{"compound": "Hf2ZnN", "space_group": "P63/mmc", "system": "(10-11) surface", "method": "r²SCAN", "workfunction [eV]": 3.76}
{"compound": "HfTiSnC", "space_group": "P63mc", "method": "r²SCAN", "plasma frequency [eV]": 4.83, "Fermi-surface rms average of v_F [×10⁵ m/s]": 6.20, "ρ·λ [×10⁻¹⁶ Ω m²]": 13.8, "smallest intraband plasma frequency [eV]": 3.30, "maximum plasma frequency [eV]": 5.44, "ρλ product along the best axis [×10⁻¹⁶ Ω m²]": 11.0}
{"compound": "Au1 S2 Sb1", "space_group": "P-1", "method": "r2SCAN+rVV10", "bulk modulus [GPa]": 27}
{"compound": "LaMgIn2", "space_group": "Fm-3m", "method": "r²SCAN", "⟨q_Bader⟩(La) [e]": 1.21, "⟨q_Bader⟩(Mg) [e]": 1.38, "⟨q_Bader⟩(In) [e]": -1.30}
{"compound": "Bi1 Sb1 Sr1", "space_group": "Cmcm", "method": "r2SCAN+rVV10", "electric field gradient (EFG) V_zz at strontium nuclei [×10²¹ V/m²]": 1.44, "Sr-site field-gradient asymmetry parameter": 0.47, "Sr NQCC (absolute value) [MHz]": 10.6, "highest-frequency Sr NQR line [MHz]": 1.74, "electric field gradient (EFG) V_zz at bismuth nuclei [×10²¹ V/m²]": -80.7, "Bi-site field-gradient asymmetry parameter": 0.07}
{"compound": "C13H15ClN4O3", "space_group": "P1", "method": "r2SCAN+rVV10", "splitting of the top two valence bands [eV]": 0.04}
{"compound": "ZrRuGa2", "space_group": "P21/m", "method": "r²SCAN", "unscreened plasma energy of the conduction electrons [eV]": 3.65, "minimum unscreened plasma energy over polarizations [eV]": 2.55, "lowest plasmon energy ħω_pl [eV]": 17.81, "total solar absorptance of an opaque surface [%]": 45, "VLT (10 nm film) [%]": 23, "hyperbolic window width [eV]": 0.00}
{"compound": "Ir4 Mg2 Si4 Sr1", "space_group": "I-42m", "method": "r²SCAN", "modulus of elasticity in shear [GPa]": 64.0, "E [GPa]": 168, "Poisson ratio (ν)": 0.31, "crystallographic density D_x [g/cm3]": 8.59, "bulk modulus under hydrostatic loading [GPa]": 148, "universal elastic anisotropy (A_U)": 0.13}
{"compound": "P2 S6 Si1", "space_group": "R3", "method": "r2SCAN+rVV10", "remark": "without LO-TO splitting", "top zone-centre optical mode [1/cm]": 573}
{"compound": "Cr1 Dy1 O6 Te1", "space_group": "P-31c", "method": "r2SCAN+U", "remark": "4f levels left out", "hull distance [meV/atom]": 0.0, "crystallographic density D_x [g/cm3]": 6.60, "net magnetic moment excluding 4f moments [μB per formula unit]": 0.00, "formation energy with SOC [eV atom⁻¹]": -2.410}
{"compound": "Br5 Cs1 Pb1 Rb2", "space_group": "Immm", "method": "r2SCAN+rVV10", "m_e* [mₑ]": 0.29}
{"compound": "Co3 La4 Ni1 O12", "space_group": "P-1", "method": "r2SCAN+U", "Co 3d orbital occupancy per atom": 6.9, "centre of gravity of the occupied Co 3d states with respect to the top of the valence band [eV]": -3.88, "O 2p orbital occupancy per atom": 4.9, "centre of gravity of the occupied O 2p states with respect to the top of the valence band [eV]": -2.81}
{"compound": "As4 Fe1", "space_group": "C2221", "method": "r²SCAN", "splitting of the top two valence bands [eV]": 0.27}
{"compound": "NaCl-type HoBi", "system": "conduction electrons", "method": "r2SCAN with spin–orbit coupling", "remark": "The undoped crystal's own electrons and holes change the coefficient by 10 μV/K or more up to 10²¹ per cm³ at 300 K, up to 10²¹ at 600 K and up to 10²¹ at 900 K, and the second set's often at heavier doping and lower temperature too. Those values hang on the overlap, and on giving electrons and holes the same relaxation time. r2SCAN can close a real gap. In the DFT code and without spin-orbit coupling, HSE06 gives these bands no gap", "thermoelectric power at 300 K and a carrier density of 1e+18 cm⁻³ [uV/K]": -6, "thermoelectric power at 300 K and a carrier density of 1e+19 cm⁻³ [uV/K]": -6, "thermoelectric power at 300 K and a carrier density of 1e+20 cm⁻³ [uV/K]": -7, "thermoelectric power at 300 K and a carrier density of 1e+21 cm⁻³ [uV/K]": -8}
{"compound": "SrLiSF", "space_group": "P4/nmm", "method": "r2SCAN+SOC", "theoretical smallest direct gap [eV]": 4.178}
{"compound": "Cl4 Cs1 In1", "space_group": "I41/a", "method": "r2SCAN+rVV10", "splitting of the top two valence bands [eV]": 0.00}
{"compound": "Co4 Ni8 Rh1", "space_group": "C2/m", "method": "r2SCAN with spin–orbit coupling", "magnetic anisotropy ΔE [meV per magnetic atom]": 0.023, "hardness parameter κ": 0.53, "theoretical (BH)_max [kJ/m³]": 277, "spin magnetization μ₀M [T]": 1.18}
{"compound": "Pb1 S4 Sc2", "space_group": "Pnma", "method": "r²SCAN", "highest polar LO phonon frequency [1/cm]": 385}
{"compound": "Os1 Ta6 V1", "space_group": "I4/mmm", "method": "r²SCAN", "(ρλ)_max (worst transport axis) [×10⁻¹⁶ Ω m²]": 15.3, "spin polarization P of the electric current [%]": 11}
{"compound": "Sb2 Sc1 Sr2", "space_group": "Ibam", "method": "r2SCAN+rVV10", "⟨q_Bader⟩(Sr) [e]": 1.40, "⟨q_Bader⟩(Sc) [e]": 1.27, "⟨q_Bader⟩(Sb) [e]": -2.03}
{"compound": "La1 P1 S1", "space_group": "Pnma", "system": "arsenic on the sulfur site (As_S), Wyck. 4c, x/a = 0.01, y/b = 0.25, z/c = 0.31", "method": "r2SCAN with HSE06 band edges", "no. of unpaired e⁻ (charge +1)": 0.00, "no. of unpaired e⁻ (charge 0)": 1, "no. of unpaired e⁻ (charge -1)": 0.00}
{"compound": "N13 V2 W10", "space_group": "I4/mmm", "method": "r²SCAN", "modulus of elasticity in shear [GPa]": 220, "E [GPa]": 542}
{"compound": "I41/a CaWO4(112) on P63mc CdS(11-20)", "method": "r2SCAN+rVV10 with HSE06 band edges", "valence-band edge of the film above that of the substrate [eV]": -2.02, "conduction-band edge of the film above that of the substrate [eV]": 1.37}
{"compound": "KCaCl3", "space_group": "Cmcm", "method": "r2SCAN+rVV10", "E_form [eV atom⁻¹]": -2.63, "expt.": "KCaCl3 (orthorhombic, Pnma): formation enthalpy -1244.3 kJ/mol (298 K)"}
{"compound": "Ce1 Eu1 Li1 Se3", "space_group": "Cmcm", "method": "r2SCAN+rVV10", "theoretical band gap E_g [eV]": 0.16}
{"compound": "Mo1 Ni2", "space_group": "Fd-3m", "system": "in the NbNi2 lattice", "method": "r²SCAN", "magnetic moment per atom [μB per atom]": 0.59}
{"compound": "Y2Mg3Rh2", "space_group": "C2/m", "method": "r²SCAN", "electric field gradient (EFG) V_zz at yttrium nuclei [×10²¹ V/m²]": 3.91, "Y-site field-gradient asymmetry parameter": 0.32, "electric field gradient (EFG) V_zz at rhodium nuclei [×10²¹ V/m²]": -8.22, "Rh-site field-gradient asymmetry parameter": 0.62}
{"compound": "Co1 In2 La6 Ru1", "space_group": "Fm-3m", "method": "r²SCAN", "imaginary part of the dielectric constant due to interband transitions at 3 eV": 11, "imaginary part of the dielectric constant due to interband transitions at 5 eV": 7.5}
{"compound": "Ni6 P1 Si1", "space_group": "P21/m", "system": "NSP calculation", "method": "r²SCAN", "crystallographic density D_x [g/cm3]": 8.04, "atomization energy per atom [eV atom⁻¹]": 4.85, "density of states at the Fermi level [per eV per atom]": 0.585}
{"compound": "Ba6RhTe2I3", "space_group": "C2/m", "method": "r2SCAN+rVV10", "density of states at the Fermi energy including spin-orbit interaction [per eV per atom]": 0.66}
{"compound": "orthorhombic Ru2Si3", "method": "OFR2", "theoretical minimum direct energy gap [eV]": 0.61, "expt.": "band gap 0.7 eV (low-temperature, thermal gap, approximate)"}
{"compound": "Ba1 F2", "space_group": "P63/mmc", "method": "r²SCAN", "remark": "has imaginary modes", "optical permittivity ε_opt": 2.59, "refraction index": 1.61, "optical anisotropy Δn": 0.050, "below-bandgap Fresnel reflectance": 0.054, "α_el [Å³ per formula unit]": 4.17, "highest polar LO phonon frequency [1/cm]": 404, "expt.": "Ba1 F2 (Fm-3m): electronic permittivity 2.12 (295 K, infrared reflectivity), refractive index 1.46 (infrared window material); Ba1 F2 (fluorite, Fm-3m): zone-centre LO phonon 338 cm⁻¹ (F1u mode, infrared)"}